Simulation summary

1. YCuMo2O8 in P-1, No. 2: hybrid DFT (HSE06) calculated band-gap energy 2.07 eV
2. CsSc5S8 in C2/m, No. 12: hybrid DFT (HSE06) calculated band-gap energy 2.54 eV
3. ordered Ba0.5Ca0.5YF5 in I4/mmm, No. 139: r2SCAN+rVV10 calculated band-gap energy 7.31 eV
4. Cu2CdSnS4 in I-42m, No. 121, on the lattice of Cu2MnSnS4: WC (remark: doubtful: the gap is so narrow that the bands may be crossed or inverted) calculated band-gap energy 0.05 eV; vs experiment: unstrained Cu2CdSnS4 (I-42m): band gap = 1.45 eV